Computed values

ZrMoN (#129) by OFR2 → net magnetic moment μ 0.00 Bohr magnetons per atom
NiMn$_2$V$_3$(PO$_4$)$_6$ (#146) by r2SCAN+U → net magnetic moment μ 0.08 Bohr magnetons per atom
Sc$_2$MnAgC (#123), uniaxial strain ∥ [001]: +1.5%, transverse dimensions constant by HSE06 → net magnetic moment μ 0.00 Bohr magnetons per atom
Cr$_4$GeS$_8$ (#216) by r²SCAN → net magnetic moment μ 0.00 Bohr magnetons per atom
CeRuAsH (#129) by r²SCAN → net magnetic moment μ 0.00 Bohr magnetons per atom
La$_8$Co$_3$Ni$_2$ (#12) by r²SCAN → net magnetic moment μ 0.00 Bohr magnetons per atom
stannite Cu$_2$HgSnS$_4$ by r²SCAN → net magnetic moment μ 0.00 Bohr magnetons per atom
Ag2CeRb2Te4 (C2/m) by r2SCAN+rVV10 → net magnetic moment μ 0.00 Bohr magnetons per atom
SmCrB$_4$ (#55) by r²SCAN (remark: 4f moments left out) → net magnetic moment μ 0.00 Bohr magnetons per atom
RuTiAl (#107), strained +6.75% in shear between [110] and [001] by LAK → net magnetic moment μ 0.32 Bohr magnetons per atom
DyOF (R-3m) by HISS → net magnetic moment μ 1.67 Bohr magnetons per atom
Ba$_2$CoZnO$_2$S$_2$ (#156), keeping the Sr$_2$CoZnO$_2$S$_2$ lattice by optB88-vdW → net magnetic moment μ 0.38 Bohr magnetons per atom
Be3Zn5As4I4 (P1) by r2SCAN+rVV10 → net magnetic moment μ 0.00 Bohr magnetons per atom
VFePt2 (P4/mmm) by r²SCAN → net magnetic moment μ 0.00 Bohr magnetons per atom
CaCr$_2$Al$_{20}$ (#227) by r²SCAN → net magnetic moment μ 0.14 Bohr magnetons per atom
ZrCo$_4$Cu (#216) by r²SCAN → net magnetic moment μ 0.94 Bohr magnetons per atom
YbBe8As2P4 (Immm) by r²SCAN → net magnetic moment μ 0.00 Bohr magnetons per atom
C40 tantalum disilicide by optB86b-vdW → net magnetic moment μ 0.00 Bohr magnetons per atom
PbPuO4 (Pbcm) by r2SCAN+U → net magnetic moment μ 0.33 Bohr magnetons per atom
Cu$_2$MnHfS$_4$ (#121) by r²SCAN → net magnetic moment μ 0.00 Bohr magnetons per atom
AlCrF$_6$ (#225) by r2SCAN+U → net magnetic moment μ 0.00 Bohr magnetons per atom
LaZrOSe$_2$ (#12) by r²SCAN → net magnetic moment μ 0.00 Bohr magnetons per atom
BaFe$_2$Si$_2$(101) surface (#139), 15.2 Å slab by LDA → net magnetic moment μ 0.48 Bohr magnetons per atom
MgMo2O4 (Cm) by r2SCAN+U → net magnetic moment μ 0.00 Bohr magnetons per atom
MnAgAu$_4$ (#123) by r²SCAN → net magnetic moment μ 0.00 Bohr magnetons per atom
Mn2FeCoNi2 (P3m1), on the lattice of Mn2FePtNi2 by LDA → net magnetic moment μ 2.11 Bohr magnetons per atom
KSc4SbAs2Te2 (R-3m) by r²SCAN → net magnetic moment μ 0.00 Bohr magnetons per atom
inverse spinel magnesium ferrite (#74) by r2SCAN+D3 (remark: D3 may have made this false) → net magnetic moment μ 0.00 Bohr magnetons per atom [measured: MgFe2O4 (alloy, Fd-3m): saturation moment per atom = 0.1668 μB (10 K, magnetometry to 90 kOe)]
Au$_2$NiIn (#139), keeping the Au$_2$AgIn lattice by AM05 → net magnetic moment μ 0.00 Bohr magnetons per atom
Ge$_4$O$_3$F$_9$ (#146) by r2SCAN+rVV10 (remark: the magnetic order is undecided) → net magnetic moment μ 0.06 Bohr magnetons per atom
Sr$_2$FeAl$_3$O$_8$ (#4) by r²SCAN → net magnetic moment μ 0.00 Bohr magnetons per atom
Co$_{10}$Ge$_3$O$_{16}$ (#166) by r2SCAN+U → net magnetic moment μ 0.41 Bohr magnetons per atom